Computed values

non-crystalline Ge$_{0.84}$Pb$_{0.16}$O$_{1.84}$
functional: r2SCAN+rVV10
remark: a learned potential made the glass
vibrational entropy at 300 K: 2.55 k_B per atom
zero-point vibrational energy (ZPVE): 74.4 meV atom⁻¹

monoclinic K$_{2}$Zn$_{3}$SnAs$_{4}$ in Cm, #8
functional: r2SCAN+rVV10
formation energy relative to the convex hull: 3 meV atom⁻¹
cohesive energy per atom: 2.71 eV atom⁻¹
density of states at the Fermi level: 0.012 per eV per atom
Sommerfeld parameter γ from the bare DOS at E$_{F}$: 0.3 mJ/(mol K²)
ρ$_{calc}$: 4.68 g/cc
SOC-corrected formation energy: -0.451 eV atom⁻¹

Co7PtNi2 in P3m1
functional: PBEsol+DMFT
electronic specific heat coefficient C$_{el}$/T: 188.3 mJ/(mol K²)

hexagonal TaNb$_{4}$S$_{8}$ in P6$_{3}$/mmc, #194
functional: r2SCAN meta-GGA
formation energy relative to the convex hull: 14 meV atom⁻¹
cohesive energy per atom: 5.71 eV atom⁻¹
density of states at the Fermi level: 0.26 per eV per atom
Sommerfeld parameter γ from the bare DOS at E$_{F}$: 7.9 mJ/(mol K²)
ρ$_{calc}$: 5.57 g/cc
SOC-corrected formation energy: -1.297 eV atom⁻¹

trigonal Co$_{2}$Al$_{2}$Si in P-3m1, #164
functional: PBEsol+DMFT
electronic specific heat coefficient C$_{el}$/T: 8.840 mJ/(mol K²)

monoclinic BaB$_{2}$S$_{4}$ in Cc, #9
functional: r2SCAN+rVV10, harmonic
r2SCAN ratio of the top to the bottom of the first phonon gap (1 if gapless): 1.07
phonon zero-point energy computed with the r2SCAN functional: 64.6 meV atom⁻¹
S$_{vib}$(298 K, r2SCAN): 170.1 J/(mol K)

trigonal Cs$_{2}$KNiBr$_{6}$ in P-3m1, #164
functional: r2SCAN+U+rVV10
formation energy relative to the convex hull: 107 meV atom⁻¹
density of states at the Fermi level: 0.22 per eV per atom
Sommerfeld parameter γ from the bare DOS at E$_{F}$: 5.2 mJ/(mol K²)
ρ$_{calc}$: 3.83 g/cc

rhombohedral V$_{6}$Nb in R-3, #148
functional: PBEsol+DMFT
electronic specific heat coefficient C$_{el}$/T: 33.509 mJ/(mol K²)

cubic SrS in Pm-3m, #221
functional: r2SCAN meta-GGA
constant-volume heat capacity at 50 K: 18.8 J/(mol K)
constant-volume heat capacity at 100 K: 35.4 J/(mol K)
constant-volume heat capacity at 200 K: 45.2 J/(mol K)
constant-volume heat capacity at 298 K: 47.8 J/(mol K)
constant-volume heat capacity at 600 K: 49.4 J/(mol K)
constant-volume heat capacity at 1000 K: 49.6 J/(mol K)
lab value: SrS (Fm-3m): heat capacity = 48.7 J/(mol K) (298.15 K, evaluated compilation)

monoclinic KBiO$_{2}$ in C2/c, #15
functional: r2SCAN meta-GGA
lattice vibrational entropy at 50 K: 17.6 J/(mol K)
lattice vibrational entropy at 100 K: 44.8 J/(mol K)
lattice vibrational entropy at 200 K: 90.0 J/(mol K)
lattice vibrational entropy at 298 K: 122.8 J/(mol K)
lattice vibrational entropy at 600 K: 187.2 J/(mol K)
lattice vibrational entropy at 1000 K: 237.2 J/(mol K)

tetragonal Cd$_{4}$SSe$_{2}$Te in P-4m2, #115
functional: PET-OMAD-S (machine-learned potential)
lowest optical-branch frequency at the BZ center (negative for an imaginary mode): 31.95 1/cm
mean linear thermal expansivity at 300 K: 4.928 10⁻⁶/K
overall Grueneisen parameter (T = 300 K): 0.535
isobaric heat capacity C$_{p}$ at T = 300 K: 192.08 J/(mol K)
entropy at 298.15 K: 341.28 J/(mol K)

rhombohedral Ba$_{3}$YIrO$_{6}$ in R-3c, #167
functional: r2SCAN meta-GGA
lattice vibrational entropy at 50 K: 25 J/(mol K)
lattice vibrational entropy at 100 K: 85 J/(mol K)
lattice vibrational entropy at 200 K: 196 J/(mol K)
lattice vibrational entropy at 298 K: 282 J/(mol K)
lattice vibrational entropy at 600 K: 456 J/(mol K)
lattice vibrational entropy at 1000 K: 593 J/(mol K)